DFT results

## marcasite-type iron diselenide (FeSe2) (space group Pnnm)
PBEsol results
average linear CTE at 300 K: 8.485 ppm/°C
overall Grueneisen parameter (T = 300 K): 1.509
constant-pressure heat capacity at 300 K: 68.25 J/(mol K)
S(298.15 K): 76.29 J/(mol K)
expt.: heat capacity = 72.9 J/(mol K) (298.15 K, quoted from a thermodynamic data assessment), standard entropy = 86.82 J/(mol K) (298 K)